{"compound": "MnGa₂SeS₃", "space_group": "P1", "method": "r²SCAN", "averaged Mn self-IFC [N/m]": 108, "averaged Ga self-IFC [N/m]": 175, "averaged Se self-IFC [N/m]": 136, "averaged S self-IFC [N/m]": 143}
{"compound": "Sn₂SiGe₅", "space_group": "Cm", "system": "+1% biaxial strain in the (001) plane", "method": "PBEsol", "cell volume per atom [Å^3/atom]": 25.4}
{"compound": "K₂PbSnSb₂", "space_group": "P3m1", "system": "119Sn Mössbauer effect", "method": "r2SCAN+rVV10", "isomer shift at Sn nuclei (CaSnO₃ or SnO₂ standard) [mm/s]": 3.02, "ΔEQ(Sn) [mm/s]": 0.18, "principal component of the electric field gradient at the tin site [×10²¹ V/m²]": -2.17, "η of the EFG at Sn": 0.00}
{"compound": "Mg2HfZn3", "space_group": "P4/mmm", "method": "r²SCAN", "rigidity modulus [GPa]": 45.7, "tensile modulus [GPa]": 114, "Poisson ratio (ν)": 0.24, "density [g/cm3]": 6.78, "bulk modulus [GPa]": 73.8, "universal anisotropy index (5G_V/GR + KV/KR − 6)": 1.5}
{"compound": "Cu₃SbS₄", "space_group": "Pmn2₁", "system": "ruthenium replacing antimony (Ru(Sb)), 1 in 4", "method": "HSE06", "energy of substitution [eV]": 0.71}
{"compound": "B2 RuAl", "space_group": "Pm3̄m", "system": "+3% shear strain between [001] and [110]", "method": "r²SCAN", "remark": "without LO-TO splitting", "maximum zone-center phonon frequency (no LO-TO splitting) [cm^-1]": 344}
{"compound": "CaNi₂Al₈", "space_group": "Pbam", "method": "r²SCAN", "elastic modulus c44 [GPa]": 70.1, "elastic modulus c55 [GPa]": 68.6, "elastic modulus c66 [GPa]": 61.0}
{"compound": "wurtzite MgTe", "method": "r2SCAN+rVV10", "mean linear CTE at 300 K [ppm/K]": 4.9, "mean coefficient of linear thermal expansion from 300 to 1000 K [ppm/K]": 5.6, "αL (full QHA, 300 K) [ppm/K]": 5.1, "average Gruneisen parameter at 300 K": 0.49, "thermal pressure coefficient at 300 K [MPa/K]": 0.56, "ZPE-induced relative change in equilibrium volume [% of volume]": 0.43}
{"compound": "Fe₂BiSbO₈", "space_group": "Immm", "method": "SevenNet-l3i5 (machine-learned potential)", "remark": "not the ground state; doubtful: the cell and its end members may not have kept one structure", "energy relative to the composition-weighted average of FeBiO₄ and FeSbO₄ in their Cmmm forms [meV per atom]": 7.191}
{"compound": "TiAu₂", "space_group": "I4/mmm", "method": "vdW-DF3-opt2", "cell volume per atom [Å^3/atom]": 16.8, "experiment": "volume 16.74 Å³/atom (diffraction)"}
{"compound": "Ba₂MnP₂O₈", "space_group": "C2/m", "system": "-1.6% biaxial strain in the (001) plane", "method": "r²SCAN", "cell volume per atom [Å^3/atom]": 16.1, "experiment": "unstrained Ba2MnP2O8 (P21/c): volume 14.89 Å³/atom (diffraction)"}
{"compound": "Zr5Ge2Sb", "space_group": "I4/mcm", "method": "r²SCAN", "computed band-gap energy [eV]": 0.00}
{"compound": "CrCoAs", "space_group": "Pnma", "method": "r²SCAN", "shortest Co–As bond length [angstrom]": 2.32, "shortest Cr–As bond length [angstrom]": 2.57}
{"compound": "CaMgTe₂", "space_group": "R3̄m", "system": "p-type conduction", "method": "HSE06 + SOC", "maximum S²σ/τ at 300 K [×10¹⁰ W/(m K² s)]": 5.9, "maximum S²σ/τ at 600 K [×10¹⁰ W/(m K² s)]": 16, "maximum S²σ/τ at 900 K [×10¹⁰ W/(m K² s)]": 28}
{"compound": "Al₂O₃-CaO glass (39.9 mol% Al₂O₃, balance CaO)", "method": "r2SCAN+rVV10", "remark": "a learned potential made the glass; this method failed its lab check; its conductivities tend to be low", "κAF at 100 K [W/mK]": 0.528, "κAF at 150 K [W/mK]": 0.753, "κAF at 200 K [W/mK]": 0.903, "κAF at 250 K [W/mK]": 1.01, "κAF at 400 K [W/mK]": 1.17, "κAF at 500 K [W/mK]": 1.22}
{"compound": "KTlGeCl6", "space_group": "F-43m", "method": "HSE06", "min. optical phonon freq. at Γ (imag. as negative) [cm^-1]": 12.08}